Computed values

orthorhombic YHfAg₆ (Pmm2) by r2SCAN => unscreened Drude plasma energy 3.93 eV, lowest principal unscreened plasma frequency 3.47 eV, lowest bulk plasmon energy 10.38 eV, Q_LSP (−ε′/ε″) at 633 nm 0.11, opaque-surface solar absorptance α_sol 40 %, VLT (10 nm film) 32 %
hexagonal La₂O₃ by HISS => mean atomic volume 16.3 Å³/atom [measured: La2O3 (Ia-3): volume 18.62 Å³/atom (diffraction)]
cubic Mo₄Cu₃O₁₂ (Im3̄) by PBEsol => ΔH_f -1.65 eV atom⁻¹
rhombohedral NaCaMgInBr₆ (R3) by MACE-MPA-0 (machine-learned potential) => B_0 22 GPa
orthorhombic Mn₃CP (Cmcm) by r2SCAN => average interband ε₂ between 800 and 2500 nm 36
K3Gd(BO3)2 (Pnnm) by r2SCAN => per-atom electron population of the occupied K(3p) states 6.0, occupied K 3p band center relative to the valence band maximum -12.45 eV, per-atom electron population of the occupied Gd(5d) states 1.3, occupied Gd 5d band center relative to the valence band maximum -3.21 eV, per-atom electron population of the occupied Gd(4f) states 7.1, occupied Gd 4f band center relative to the valence band maximum -2.55 eV
tetragonal LiIn₄Cl₅ (I4/m) by r2SCAN+rVV10 => calculated direct gap E_g^dir 2.09 eV
Na3Ca3InP4 (P63mc), Sr substituting for Na, 1 in 12 by PBEsol => calculated widest band gap in the vicinity of the Fermi level 0.821 eV, calculated gap between the highest occupied and lowest unoccupied levels 0.000 eV
(0 1 0) orthorhombic CsNdCdTe₃ surface (Cmcm) by r2SCAN+rVV10 (remark: 4f levels left out) => surface electron affinity (semilocal DFT) 1.41 eV, surface ionization energy (IE) calculated with a semilocal XC functional 3.02 eV
cubic Y₂CuAu (Fm3̄m) by HSE06 => ΔH_f -0.59 eV atom⁻¹
trigonal SrMg₂BiSb (P3m1) by r2SCAN+rVV10 => band gap pressure coefficient -16.4 meV/GPa, calculated V(dE_g/dV) 0.66 eV, calculated slope of the minimum direct gap vs. ln(V/V_0) -3.67 eV, B 40.4 GPa
TbMg(111) [Pm3̄m]/La₂O₃(0001) [P3̄m1] by r2SCAN+rVV10 => minimum interfacial distance 2.06 Å, interface dipole Δ 0.42 eV
Pt2NiGa (I4/mmm) by r2SCAN => B_0 217 GPa
beta-Si₃N₄ (P6₃/m), complex of a Mg-on-Si substitution and a Si-on-N antisite defect by PBE0 => trap level E_t − E_v (3+/+) 2.37 eV, trap level E_t − E_v (+/0) 3.41 eV, acceptor ionization energy (0/-) 4.00 eV, trap level E_t − E_v (-/2-) 4.34 eV, trap level E_t − E_v (2-/3-) 4.63 eV
orthorhombic SnWO₄ (Pnna) by r2SCAN + spin-orbit coupling (remark: The undoped crystal's own electrons and holes change the coefficient by 10 μV/K or more up to 10¹⁸ per cm³ at 900 K, and the second set's often at heavier doping and lower temperature too. Those values hang on the gap, and on giving electrons and holes the same relaxation time. r2SCAN usually makes a gap too narrow. HSE06 gives these bands a gap of 2.05 eV) => undoped electrical conductivity over relaxation time at 900 K 0.0018 ×10¹⁸ per Ω m s
orthorhombic Na₂PbCl₄ (Cmmm) by LDA (remark: doubtful: it includes the strain energy of another functional's geometry) => ΔH_f -1.63 eV atom⁻¹
hexagonal BaZnIn (P6₃/mmc) by r2SCAN => ΔH_f -0.41 eV atom⁻¹
tetragonal NiPdAl (P4/nmm) by r2SCAN => Ni-3d N(E_F) per eV per Ni atom 0.67, Pd-4d N(E_F) per eV per Pd atom 0.18, Al-3p N(E_F) per eV per Al atom 0.28
Ba₂ZnN₂(001) [I4/mmm]/MgO(100) [Fm3̄m] by r2SCAN+rVV10 => W_sep 0.618 J m⁻², minimum interfacial distance 2.36 Å, interface dipole Δ -2.01 eV
orthorhombic Sr₂Ta₂O₇ (Cmcm), neutral vacancy on the Ta sublattice, Wyckoff position 4c at (0, 0.16, 0.25), Ta-rich limit by r2SCAN => ΔE_f 14.70 eV
monoclinic CaNiSi₄O₁₀ (P2) by r2SCAN+U => fully spin-polarised energy range at the top of the valence band 0.59 eV, energy of the other spin channel's band edge above the conduction band minimum 1.48 eV
CaC4O4 (I41/amd), neutral O vacancy, 36-atom cell, from the pure elements by LDA (remark: doubtful: it includes the strain energy of another functional's geometry) => ΔE_f 5.04 eV
Fm-3m LiCl(100) on P63mc InN(10-10) by r2SCAN+rVV10 with HSE06 band edges => ΔE_v (LiCl relative to InN) -2.33 eV, ΔE_c (LiCl relative to InN) 4.88 eV
Rb2NaVF6 (R-3m) by r2SCAN+U => avg. on-site spring constant k of Rb 42 N/m, avg. on-site spring constant k of Na 66 N/m, avg. on-site spring constant k of V 417 N/m, avg. on-site spring constant k of F 93 N/m
Sc3OsC4 (C2/m), electrons by HSE06 + spin-orbit coupling => S (900 K, doping 1e+18 cm⁻³) 30 μV/K, S (900 K, doping 1e+19 cm⁻³) 30 μV/K, S (900 K, doping 1e+20 cm⁻³) 29 μV/K, S (900 K, doping 1e+21 cm⁻³) 20 μV/K
orthorhombic Cu₂CdSiTe₂S₂ (Fmm2), electrons as charge carriers by r2SCAN + spin-orbit coupling (remark: The undoped crystal's own electrons and holes change the coefficient by 10 μV/K or more up to 10¹⁹ per cm³ at 900 K, and the second set's often at heavier doping and lower temperature too. Those values hang on the gap, and on giving electrons and holes the same relaxation time. r2SCAN usually makes a gap too narrow. HSE06 gives these bands a gap of 1.14 eV) => S (300 K, doping 1e+18 cm⁻³) -350 μV/K, S (300 K, doping 1e+19 cm⁻³) -179 μV/K, S (300 K, doping 1e+20 cm⁻³) -62 μV/K
aluminogermanate sodalite Na₄Al₃Ge₃O₁₂Br by r2SCAN => α_e 2.71, polaronic binding energy of a conduction electron 143 meV, electron polaron effective mass 0.80 m_e, hole polaron coupling constant (Froehlich alpha) 15.6, effective longitudinal optical phonon frequency 51 meV
monoclinic In₂SiF₈ (C2/m) by r2SCAN+rVV10 => EFG tensor eigenvalue V_zz for In -25.4 ×10²¹ V/m², In quadrupolar asymmetry parameter η_Q 0.46, In quadrupolar coupling magnitude 474 MHz, highest NQR transition frequency for In 77.7 MHz, EFG tensor eigenvalue V_zz for Si 1.62 ×10²¹ V/m², Si quadrupolar asymmetry parameter η_Q 0.84
orthorhombic K₂CuSb (Cmcm) by r2SCAN+rVV10 => C11 43.4 GPa, C12 10.3 GPa, C13 6.7 GPa, C22 38.8 GPa, C23 22.5 GPa, C33 31.7 GPa
NaBr(100) [Fm3̄m]/Cu₃TaTe₄(100) [P4̄3m] by r2SCAN+rVV10 => W_sep 0.477 J m⁻², minimum interfacial distance 2.62 Å, interface dipole Δ -0.321 eV
(0 0 1) orthorhombic Sc₂InSe₄ surface (Cmcm), terminated by half a layer of InSe, with Se beneath by r2SCAN => outward relaxation of surface Se atoms relative to the slab center 0.05 Å, outward relaxation of surface In atoms relative to the slab center -0.93 Å
BePd on GaN(101̄0) by r2SCAN with HSE06 band edges (remark: this method failed its lab check) => n-type Schottky barrier 1.13 eV, p-type Schottky barrier 2.02 eV